First-principles data

double perovskite Ca2FeReO6 / HSE / sizes of the largest moments within atomic spheres (Fe) 3.45 μB / sizes of the largest moments within atomic spheres (Re) 0.44 μB [lab value: ordered moment 4 μB (monoclinic double perovskite, low-temperature phase 1, for Fe, 2 K, neutron powder diffraction), ordered moment -0.81 μB (monoclinic double perovskite, low-temperature phase 1, for Re, 2 K, neutron powder diffraction)]
Y8SnGe3Te4 (#166) / r2SCAN+rVV10 / states at the Fermi level 0.11 per eV per atom
trippkeite CuAs2O4 / r2SCAN+D3 / isotropic shear modulus 17.7 GPa / isotropic Young's modulus 46.6 GPa / isotropic Poisson's ratio 0.315 / elastic constant C11 42.9 GPa / elastic constant C12 36.4 GPa / elastic constant C13 22.0 GPa
MnPtTeO6 (#163) / r2SCAN+U / electrons per atom (filled shells, Mn 3d) 5.1 / band centre from the valence band top (filled shells, Mn 3d) -2.12 eV / electrons per atom (filled shells, Pt 5d) 7.6 / band centre from the valence band top (filled shells, Pt 5d) -3.77 eV / electrons per atom (filled shells, Te 5s) 0.8 / band centre from the valence band top (filled shells, Te 5s) -10.21 eV
V3Cr (#71) / r²SCAN (remark: elastically unstable) / elastic constant (C11) 331 GPa / elastic constant (C12) 158 GPa / elastic constant (C13) 146 GPa / elastic constant (C22) 255 GPa / elastic constant (C23) 214 GPa / elastic constant (C33) 285 GPa
Sr3MoO6 (C2/m) / r²SCAN / calculated band gap 2.58 eV
AgCd2GaSe3S (#8) / DFT-LDA (remark: doubtful: it includes the strain energy of another functional's geometry) / energy of mixing from AgCd2GaS4 and AgCd2GaSe4 in the I-42m structure 2.671 meV/atom
AlC3NH8Cl2 (#2) / r2SCAN+rVV10 / hole mass (at 16° from [011]) 2.4 m_e / hole mass (at 10° from [01−1]) 4.2 m_e / hole mass (at 4° from the normal to the bc plane) 18 m_e
KBiSe2 (#166), mobile electrons / r2SCAN + spin-orbit coupling (remark: The undoped crystal's own electrons and holes change the coefficient by 10 μV/K or more up to 10¹⁸ per cm³ at 900 K, and the second set's often at heavier doping and lower temperature too. Those values hang on the gap, and on giving electrons and holes the same relaxation time. r2SCAN usually makes a gap too narrow. HSE06 gives these bands a gap of 1.17 eV) / highest power factor over relaxation time (300 K) 3.4 ×10¹⁰ W/(m K² s) / highest power factor over relaxation time (600 K) 9.5 ×10¹⁰ W/(m K² s) / highest power factor over relaxation time (900 K) 15 ×10¹⁰ W/(m K² s)
CaZn4Ge3 (#123) / GGA-PBEsol / density of states within about 0.4 eV of the Fermi level 0.209 states/eV per atom
ordered GaSe0.75S0.25 (#186) / r2SCAN+rVV10, without spin-orbit coupling, over all directions / mean electron mass 0.42 electron masses
EuAg4Sb2 (R-3m) / r²SCAN / bulk modulus 60 GPa
Li6OTe2 (#225) / LAK (remark: doubtful: the cell isn't fully relaxed) / calculated band gap 2.08 eV
Pt(001) on HfO2(001) (tetragonal zirconia structure) / r2SCAN+rVV10 (remark: this method failed a lab check: a work of adhesion's change between two substrates) / work of separation 1.31 J/m² / work of adhesion (at most twice the metal's surface energy) 1.31 J/m² / contact angle 118 degrees
alpha-Bi2O2(SeO3) (Aem2) / r2SCAN shifted to the HSE06 gap + spin-orbit coupling / onset of direct absorption at 1 per μm 3.85 eV / calculated onset above band gap 0.14 eV / onset of direct absorption at 10 per μm 4.21 eV / direct absorption at 589 nm 0.00 per μm / efficiency of an ideal solar cell 0.5 μm thick by direct absorption 0.2 %
In4BP2Sb3 (#160) / GGA-PBEsol / lowest optical phonon at the zone centre (negative if imaginary) 24.89 cm⁻¹
Li2SrBe4O6 (#130) / r²SCAN / mean electron mass 1.70 electron masses
LaPdAl3 (#119) / r²SCAN / wavelength (dip in reflectance) 680 nm / reflectance (dip in reflectance) 48 %
Zr2Ru5InSi2 (#127) / r²SCAN / mean interband ε2 from 800 to 2500 nm 15
BaAl4O7 (#31), for T = 600 K / r²SCAN / frequency below which heat is carried (50%) 270 cm-1 / frequency below which heat is carried (90%) 588 cm-1
CaAu4Sb (F-43m) / r²SCAN / absorption of a small sphere in water (400 to 700 nm) 12 μm²/μm³ / absorption of a small sphere in water (700 to 1350 nm) 3.7 μm²/μm³
Cu2TiSb (#123) / r²SCAN / shear modulus 63.3 GPa / Young's modulus 163 GPa / Poisson ratio 0.29 / density 8.05 g/cm³ / hydrostatic bulk modulus 128 GPa / universal anisotropy index 0.12
PdPt4Au4 (I4/mmm) / r²SCAN / resistivity times mean free path along worst axis 8.86 ×10⁻¹⁶ Ω m²
C11H9CeN2O7 (#2) / r2SCAN+rVV10 / bulk over shear modulus 2.27 / longitudinal sound speed 4.37 km/s / transverse sound speed 2.30 km/s / mean sound speed 2.57 km/s / Debye temperature 349 K / minimum lattice thermal conductivity 1.0 W/(m K)
NbRhGe (#216), Ge-site Sb (Sb_Ge) / HSE (remark: further charges may be stable) / transition level above valence band (+1/0) 1.34 eV / transition level below conduction band (+1/0) 0.00 eV
PbFCl-type NdSF / r2SCAN shifted to the HSE06 gap (remark: 4f levels left out) / calculated onset above band gap 0.47 eV / onset of direct absorption at 10 per μm 4.54 eV / direct absorption at 589 nm 0.00 per μm / efficiency of an ideal solar cell 0.5 μm thick by direct absorption 9.7 %
Tl2CrUCl8 (#2) / r2SCAN+U+rVV10 / electron mass (at 16° from c) 11 m_e / electron mass (at 13° from b) 37 m_e
In2TeMoO8 (Cmmm) / r²SCAN / energy of formation -1.67 eV per atom
Y2In (P63/mmc) / r²SCAN / mean Bader basin volume (Y) 20.7 Å³ / mean Bader basin volume (In) 43.8 Å³
C9H16ClCuNO8 (#2) / r2SCAN+rVV10 / energy above hull 144 meV/atom / cohesive energy 4.51 eV/atom / density 1.78 g/cm³
NaTl2NpTe4 (#10) / r2SCAN+rVV10 / calculated band gap 0.00 eV
ordered InSb0.75As0.25 (#215), dilute limit of Ru doping / r2SCAN+rVV10 (remark: it replaces In) / heat of solution at saturation 2.37 eV / change of volume -19.6 Å³ per solute atom / solute moment 0.3 μB